When Ga3Al3Sb2PAs3 (space group Cm, #8) (+3% strain along [100], no Poisson relaxation) is calculated with GW (G₀W₀@r2SCAN), the calculated band gap E_g is 1.55 eV.
We ran HISS on TaWSe3Te (space group P3m1, #156) and found that its calculated band gap E_g is 0.00 eV.
We ran HSE06 on β-quartz germanium(IV) oxide and found that its calculated band gap E_g is 5.28 eV. When GeO2 (rutile, P42/mnm) is measured, the band gap is 4.68 eV (10 K, optical absorption).
When Bi2MgPdO6 (space group P21/c) is calculated with HSE06, the calculated band gap E_g is 2.13 eV.
When AsAlNP (space group P2221, #17) is calculated with HSE06, the calculated band gap E_g is 0.00 eV.
We ran HSE06 on KMgFe(PO4)2 (space group P21/c, #14) and found that its calculated band gap E_g is 4.04 eV.
When Ag4AlSn (space group P4/mmm, #123) is calculated with r2SCAN, the calculated band gap E_g is 0.00 eV.
We ran HSE06 on CsH2I (space group Pmmn, #59) and found that its calculated band gap E_g is 5.38 eV.